Computed values

Crystal  Symmetry  Case  experiment  Theory  Remark  Result
TiGeBAsO8  P31  -  -  HSE06  -  net magnetic moment μ 0.00 μB per atom
Na2LiPSe4  I-4  (100) surface, 14.2 Å film  -  PBEsol+D3(BJ)  -  valence band maximum below the vacuum level 5.56 eV
bilayer with MoTeSe on top of MoSe₂  -  -  -  r²SCAN+rVV10 with HSE06 band edges  this method failed a lab check: barrier for holes  barrier height for holes going from MoSe₂ to MoTeSe 0.131 eV
C1 Sc3 Zn1  Imma, No. 74  -  -  r2SCAN  -  bulk resistivity times mean free path along the axis where the product is largest 34.0 ×10⁻¹⁶ Ω m²
Ti4MnCo3  Im-3m  double counting: fixed, bands: r2scan, kelvin: 600  -  r²SCAN+DMFT at 600 K with a fixed double counting, paramagnetic  -  DMFT-calculated electronic gap of the paramagnet 0.0 eV; effective mass enhancement from dynamical mean-field theory 1.41; DMFT Sommerfeld coefficient C_el/T per formula unit 18.8 mJ/(mol K²); largest long-lived local moment along one axis in paramagnetic DMFT 0.29 μ_B; max. local √⟨m_z²⟩ (DMFT) 1.69 μ_B
Au1 Ge2 In3 Yb3  P-62m, No. 189  -  band gap 0 eV (metallic, no gap)  HSE06  -  computed electronic band gap 0.00 eV
Mn1 Pd5 (0001) surface  P-62m, No. 189  3 Pd termination above MnPd₂  -  r2SCAN  -  work function 5.17 eV
chalcopyrite MgSnSb₂  -  -  -  r²SCAN and r²SCAN+rVV10  -  highest longitudinal-optic (LO) polar mode frequency 266 cm⁻¹